DFT results

Task: estimate the DFT-PBEsol result for HgZn2SeTe2 (space group C222, #21).
Answer: formation energy -0.25 eV per atom

Task: estimate the dielectric-dependent PBE0 result for a-B2Ti2O7 in contact with AlGaAs2 (remark: a learned potential made the glass; this method failed its lab check).
Answer: calculated insulator gap 6.172 eV

Q: What does r2SCAN+rVV10 give for SbAsP2 (space group R3m, #160)?
A: The states at the Fermi level per eV per atom of its element (Sb 5s) is 0.014, the states at the Fermi level per eV per atom of its element (Sb 5p) is 0.13, the states at the Fermi level per eV per atom of its element (As 4s) is 0.016, the states at the Fermi level per eV per atom of its element (As 4p) is 0.14 and the states at the Fermi level per eV per atom of its element (P 3p) is 0.078.

Task: estimate the DFT (r2SCAN) result for Ir2Rh (space group Immm, #71).
Answer: density of states within about 0.2 eV of the Fermi level 0.935 states/eV per atom, mean Fermi velocity 5.717 10⁵ m/s, Drude plasma energy (mean over directions) 8.709 eV and resistivity times mean free path, ρλ (mean over directions) 4.590 10⁻¹⁶ Ω m²

Task: estimate the r2SCAN+SOC result for Hf6FeP2 (space group P-62m).
Answer: orbital moments (spins along [210], Fe) 0.037 μB

Task: estimate the r2SCAN+rVV10 result for NaTlGe2Cl6 (space group C2/c, #15).
Answer: electrons per atom (filled shells, Cl 3p) 5.4 and band centre from the valence band top (filled shells, Cl 3p) -2.49 eV

Task: estimate the DFT (r2SCAN) result for Zr6C5H (space group C2/m) (no spin).
Answer: formation energy -0.97 eV per atom

Task: estimate the DFT (r2SCAN) result for Nb6C3N (space group R3, #146).
Answer: field gradient Vzz (N) 0.20 ×10²¹ V/m², field gradient's asymmetry (N) 0.00, quadrupole coupling size (N) 0.100 MHz and highest NQR line (N) 0.075 MHz

Task: estimate the DFT (r2SCAN) result for the (110) surface of Pd4Ag (space group Immm) (9.0 Å film).
Answer: work function 5.11 eV

Q: What does DFT-PBEsol give for RuC (space group F-43m, #216)?
A: The shear modulus is 59 GPa and the Young's modulus is 165 GPa.

Q: What does DFT (r2SCAN) give for Pa2ZnSi3 (space group P-6m2)?
A: The interband ε2 (0.5 eV) is 99, the interband ε2 (0.75 eV) is 55, the interband ε2 (1 eV) is 32, the interband ε2 (1.25 eV) is 20, the interband ε2 (1.5 eV) is 17 and the interband ε2 (2 eV) is 18.

Task: estimate the DFT (r2SCAN) result for PbS2 (space group I4/mcm, #140).
Answer: formation energy -0.43 eV per atom

Task: estimate the DFT (r2SCAN) result for RbCaAsO4 (space group Cmcm).
Answer: calculated least direct gap 4.41 eV

Task: estimate the r2SCAN+rVV10 result for CsAuThSe3 (space group Cmcm, #63).
Answer: volume 30.7 Å³ per atom

Task: estimate the r2SCAN+rVV10 result for K2HgSnSe4 (space group I-42m, #121).
Answer: bulk modulus 26 GPa

In the lab, EuMg2Sb2 (P-3m1) shows a saturation moment per atom of 1.4 μB (trigonal CaAl2Si2-type, single crystal, in a saturating field, 1.8 K, isothermal magnetization up to 5.5 T).
Task: estimate the revPBE result for EuMg2Sb2 (space group P-3m1).
Answer: magnetic moment 1.40 μB per atom

Q: What does SevenNet-l3i5 (machine-learned potential) give for VAl2 (space group P6/mmm, #191)?
A: The lowest optical phonon at the zone centre (negative if imaginary) is -85.22 cm⁻¹.

Task: estimate the DFT-PBEsol result for Zr5MnSb3 (space group P63/mcm, #193) (AFM, alternating (0001) planes).
Answer: magnetic moment 0.00 μB per atom

Q: What does DFT (r2SCAN) give for WCu2 (space group I4/mmm, #139)?
A: The lowest optical phonon at the zone centre (negative if imaginary) is 140.2 cm⁻¹.

Task: estimate the rigid-ion Morse (force field) result for wadsleyite (Mg2SiO4) ((001)-plane biaxial strain: +1.2%).
Answer: energy relative to the unstrained cell 2.655 meV/atom and mean in-plane stress, positive in tension 3.508 GPa

Q: What does DFT (r2SCAN) give for Y2MnFe2 (space group Pmmn, #59)?
A: The field gradient Vzz (Fe) is -5.08 ×10²¹ V/m² and the field gradient's asymmetry (Fe) is 0.45.

Q: What does DFT (r2SCAN) give for Mg2NiPdAs2 (space group Ibam, #72)?
A: The resistivity times mean free path along worst axis is 36.3 ×10⁻¹⁶ Ω m².

Q: What does r2SCAN+rVV10 give for AuGaTe2 (space group Ibam, #72)?
A: The exfoliation energy is 23.0 meV/Å², the exfoliation energy is 137 meV/atom, the layer ionisation energy is 5.43 eV and the layer electron affinity is 4.12 eV.

Task: estimate the r2SCAN+SOC result for holes in SrZnAs2O7 (space group P21/c) (remark: The holes are so heavy that they may hop rather than move in bands, which the calculation assumes).
Answer: highest power factor over relaxation time (300 K) 4.4 ×10¹⁰ W/(m K² s), highest power factor over relaxation time (600 K) 5.2 ×10¹⁰ W/(m K² s) and highest power factor over relaxation time (900 K) 5.4 ×10¹⁰ W/(m K² s)

Task: estimate the DFT-PBEsol result for RbLiWO4 (space group I-4, #82).
Answer: formation energy -2.26 eV per atom

Task: estimate the r2SCAN+rVV10 and r2SCAN result for MgIn2Te2Se2 (space group C2).
Answer: largest longitudinal e 0.24 C/m², largest longitudinal d 5.2 pC/N, largest shear d 9.3 pC/N, size of hydrostatic d 0.6 pC/N, largest longitudinal g 58.5 mV m/N and largest thickness coupling k2 1.0 %

Q: What does DFT (r2SCAN) give for NiPd2Zn5 (space group I4/mmm)?
A: The absorption of a small sphere in water (400 to 700 nm) is 24 μm²/μm³ and the absorption of a small sphere in water (700 to 1350 nm) is 3.9 μm²/μm³.

Experimentally, NaCl (Fm-3m) has an exciton binding energy of 0.9 eV and a refractive index of 1.54 (rock salt, at 2000 nm).
Q: What does HSE06+BSE give for rock-salt NaCl?
A: The binding energy of the lowest direct exciton is 0.869 eV, the energy of the lowest bright exciton is 5.640 eV and the refractive index at 589 nm with excitons is 1.760.

Q: What does HSE06+SOC give for electron transport in lüneburgite (Mg3[BPO4(OH)3]2·6H2O)?
A: The Seebeck coefficient at 600 K (doping 1e+18 per cm³) is -499 μV/K, the Seebeck coefficient at 600 K (doping 1e+19 per cm³) is -303 μV/K and the Seebeck coefficient at 600 K (doping 1e+20 per cm³) is -128 μV/K.

Q: What does r2SCAN+rVV10 give for Ba2YScS5 (space group Cmc21, #36) (calculated at 600 K)?
A: The frequency below which heat is carried (50%) is 41 cm-1 and the frequency below which heat is carried (90%) is 199 cm-1.

Experiment gives CrB (Cmcm) a work function of 3.02 eV (extrapolated to 0 K from linear high-temperature dependence).
Task: estimate the DFT (r2SCAN) result for the (130) surface of CrB (space group Cmcm).
Answer: work function 4.99 eV

Q: What does hybrid DFT (HSE06) give for Zr3Ir2RhAl3 (space group P-62m, #189) (remark: doubtful: it includes the strain energy of another functional's geometry)?
A: The formation energy is -1.08 eV per atom.